{"compound": "Sr2ScSbO6", "space_group": "C2/m, monoclinic", "method": "r²SCAN", "calculated direct gap Eg,dir with spin-orbit coupling included [eV]": 4.45}
{"compound": "KPb2Br5", "space_group": "I4/mcm, tetragonal", "method": "r2SCAN+rVV10", "calculated direct gap Eg,dir with spin-orbit coupling included [eV]": 2.77, "expt.": "KPb2Br5 (monoclinic, P21/c): optical gap 3.46 eV (optical absorption edge)"}
{"compound": "NaYSn2Cl8", "space_group": "P2/m, monoclinic", "method": "r2SCAN+rVV10", "calculated direct gap Eg,dir with spin-orbit coupling included [eV]": 3.26}
{"compound": "YGaTeO6", "space_group": "P-31c", "method": "r²SCAN", "calculated direct gap Eg,dir with spin-orbit coupling included [eV]": 4.22}